First-principles data

| compound | symmetry | case | functional | result | measured |
|---|---|---|---|---|---|
| HgPd5P | P4/mmm | - | DFT (PBEsol) | room-temperature resistivity 10.4 micro-ohm cm | - |
| cubic SnBaO3 | Pm-3m | external pressure of 20 GPa | r2SCAN+D3(BJ) | volume per atom 12.7 Å³/atom | SnBaO3 (Pm-3m) at ambient pressure: volume = 13.87 Å³/atom (diffraction) |
| ordered CaZr0.5Ti0.5O3 | R3 | - | r2SCANh | calculated lowest direct bandgap 5.36 eV; density 4.09 g/cc; decomposition energy (negative if stable) 42 meV per atom | - |
| MgZn2O3 | I-4m2 | +1.5% uniaxial strain along [001] | PET-MAD-S 1.6 (machine-learned potential) | ΔE vs. the undeformed cell 0.447 meV per atom; applied uniaxial stress (σ > 0 for tension) 0.849 GPa | - |
| β-SiC | - | - | DFT (r2SCAN) | density 3.224 g/cc; mean nearest-neighbor separation 1.886 Å; a 4.355 Å; shortest Si nearest-neighbor distance 1.886 Å | density = 3.18 g/cm³ (whiskers, mostly beta), a = 4.36 Å (3C, 298 K) |
| OsY | Pm-3m | - | DFT (r2SCAN) | density 11.77 g/cc; E_coh 6.12 eV/atom; electronic density of states at the Fermi level N(EF) 1.059 per eV per atom | - |
| SnCdNa2S4 | I-4 | - | DFT (r2SCAN) | density 3.15 g/cc; decomposition energy (negative if stable) 27 meV per atom; E_coh 3.24 eV/atom | - |
| Sn2CaCl6 | P-31m | - | DFT (r2SCAN) | density 2.94 g/cc; decomposition energy (negative if stable) 56 meV per atom; E_coh 3.44 eV/atom | - |